## BaSi2 (barium disilicide) (P6/mmm)
DFT-PBEsol results
bulk modulus: 57 GPa
observed: BaSi2 (Pnma): bulk modulus 27.9 GPa

## Ge9Pd25 (P-3)
DFT-r2SCAN results
bulk modulus: 170 GPa

## As3In4Te (I-42m)
r2SCAN+rVV10 results
bulk modulus: 46 GPa

## B2Cu5Pd5 (F-43m)
DFT-r2SCAN results
bulk modulus: 189 GPa